weissbergite (TlSbS2) (P-1) by HSE06, corrected for spin-orbit coupling → formation energy -0.32 eV per atom
Tl3Tb2HoTe6 (C2/m) by r2SCAN+rVV10 → mean electron effective mass 0.56 electron masses
Hg2GeTe4 (#82), temperature: 300 by r2SCAN+rVV10 → lattice thermal conductivity along c at 300 K by the Boltzmann equation in r2SCAN 0.79 W/(m K) [measured: thermal conductivity = 1 W/(m K) (polycrystal, 323 K, less the electrons' part)]
AuPdTa (#44) by DFT-r2SCAN → mean interband ε2 from 800 to 2500 nm 21
TiBa4N4 (#2), point defect Fe_Ti by r2SCAN with HSE06 band edges (remark: further charges may be stable) → zero phonon line (hole capture at charge +1) 0.93 eV, relaxation energy (hole capture at charge +1) 0.50 eV, mean phonon energy (hole capture at charge +1) 65 meV, lower bound on the Huang Rhys factor (hole capture at charge +1) 7.7, classical barrier to nonradiative capture (hole capture at charge +1) 0.09 eV
Na2ZnSnSe4 (Fmm2) by MACE-MPA-0 (machine-learned potential) → formation energy -0.72 eV per atom
RuCa6O8 (#225) by PBEsol+U → electronic permittivity 4.04, ionic permittivity 8.32, refractive index 2.01, birefringence 0.000, reflectance below the gap 0.113, electronic polarisability 24.8 Å³ per formula unit
PdK3H3 (#136) by r2SCAN shifted to the HSE06 gap → refractive index at long wavelengths 1.94, electronic permittivity 3.75, refractive index at 589 nm 2.15, birefringence at long wavelengths 0.053, birefringence at 589 nm 0.148, onset of direct absorption at 1 per μm 2.58 eV
ZnS0.9375Te0.0625/AlP, pseudomorphic on ZnS(110) by HSE06 with spin–orbit coupling (remark: this method failed a lab check: barrier for electrons) → electron barrier from the first layer into the second -0.540 eV
Au2SrF12(001) surface (#115), outermost layer F, subsurface AuF4, from the bulk band edges by DFT-HSE06 → surface electron affinity 7.52 eV
FrLi2At3 (Cmcm) by r2SCAN+rVV10 → nearest neighbours (Li–At) 2.78 Å, nearest neighbours (Fr–At) 4.10 Å
PuHoRb2Te4 (#10) by r2SCAN+rVV10 shifted to the HSE06 gap → refractive index at long wavelengths 2.39, electronic permittivity 5.70, refractive index at 589 nm 2.64, birefringence at long wavelengths 0.184, birefringence at 589 nm 0.352, onset of direct absorption at 1 per μm 2.18 eV
Fm-3m Al(110) on Pm-3n V3Sb(110) by r2SCAN+rVV10 → work of separation 4.57 J/m², shortest distance across 2.46 Å, contact potential 0.41 eV
TiAl2CaO6 (#15), free holes by HSE06 with spin–orbit coupling (remark: The holes are so heavy that they may hop rather than move in bands, which the calculation assumes) → Seebeck coefficient at 300 K (doping 1e+18 per cm³) 745 μV/K, Seebeck coefficient at 300 K (doping 1e+19 per cm³) 547 μV/K, Seebeck coefficient at 300 K (doping 1e+20 per cm³) 349 μV/K, Seebeck coefficient at 300 K (doping 1e+21 per cm³) 154 μV/K
NbP4O12 (#15), T = 300 K by DFT-r2SCAN → cubic forces at classical thermal displacements percent of harmonic 13
AuAgCo4Zr6 (#139), uniaxial strain ∥ [001]: +0.5% by DFT-PBEsol → density of states within about 0.4 eV of the Fermi level 1.112 states/eV per atom, energy relative to the unstrained cell 0.079 meV/atom, uniaxial stress, positive in tension 0.358 GPa
Sn2GaZr6 (#189) by DFT-r2SCAN → shear modulus 63.8 GPa, Young's modulus 161 GPa, Poisson ratio 0.26, density 7.08 g/cm³, hydrostatic bulk modulus 113 GPa, universal anisotropy index 0.21
Ga3ZnTi5 (#193) by DFT-r2SCAN → largest spin moment within a sphere 0.51 μB
Pd4CuAl5 (P4/mmm) by DFT-r2SCAN → permittivity at 633 nm (ε1) -6.9, permittivity at 633 nm (ε2) 5.7
Ag2TiF6 (P-31m) by HSE06+BSE → binding energy of the lowest direct exciton 1.395 eV, energy of the lowest bright exciton 3.047 eV, refractive index at 589 nm with excitons 1.846
Zn2MgTe3 (#9) by r2SCAN and r2SCAN+rVV10 (remark: signs depend on the cell's orientation) → Pockels coefficient (r51) -1.72 pm/V, Pockels coefficient (r13) -1.66 pm/V, Pockels coefficient (r53) 0.01 pm/V, Pockels coefficient (r31) -0.01 pm/V
CuLi6Cl8 (#139) by r2SCAN shifted to the HSE06 gap → refractive index at long wavelengths 1.74, electronic permittivity 3.01, refractive index at 589 nm 1.78, birefringence at long wavelengths 0.045, birefringence at 589 nm 0.057, onset of direct absorption at 1 per μm 2.90 eV
HgRa2O2I2 (#12) by DFT-HSE06 → calculated least direct gap 4.36 eV, calculated band gap with spin-orbit coupling 3.93 eV, calculated least direct gap with spin-orbit coupling 4.01 eV
chalcopyrite InCuTe2, free holes by r2SCAN with spin–orbit coupling (remark: The undoped crystal's own electrons and holes change the coefficient by 10 μV/K or more up to 10¹⁸ per cm³ at 600 K and up to 10¹⁹ at 900 K, and the second set's often at heavier doping and lower temperature too. Those values, of which some even have their sign reversed, hang on the gap, and on giving electrons and holes the same relaxation time. r2SCAN usually makes a gap too narrow. HSE06 gives these bands a gap of 0.80 eV) → Seebeck coefficient at 900 K (doping 1e+18 per cm³) -91 μV/K, Seebeck coefficient at 900 K (doping 1e+19 per cm³) 263 μV/K, Seebeck coefficient at 900 K (doping 1e+20 per cm³) 223 μV/K, Seebeck coefficient at 900 K (doping 1e+21 per cm³) 98 μV/K
Rh5VTi6 (#71) by DFT-r2SCAN → width of hyperbolic range 0.00 eV, mean interband ε2 from 800 to 2500 nm 50
Ba3Mo2O2(PO4)4 (P-1) by r2SCAN+U → other spins edge below the valence band top 1.06 eV, other spins edge above the conduction band bottom 0.60 eV
InCo4Hf (#216) by DFT-r2SCAN → magnetisation 0.90 T, spin polarisation at Fermi level -43 %
Bi2CuSe4O12 (#14) by r2SCAN and HSE06 → highest polar longitudinal frequency 842 cm-1
P2S2Se (#166) by SCAN (remark: doubtful: it includes the strain energy of another functional's geometry) → formation energy 0.16 eV per atom
BiFe2Sr2AsN (#8) by DFT-PBEsol → volume 20.2 Å³ per atom
HfRuFeGa (F-43m), (110) surface, 4.3 Å film by HISS (remark: doubtful: it includes the strain energy of another functional's geometry) → surface energy 1.40 J/m²
SnGa4Zn3La2 (#115) by DFT-r2SCAN → width of hyperbolic range 0.00 eV, mean interband ε2 from 800 to 2500 nm 49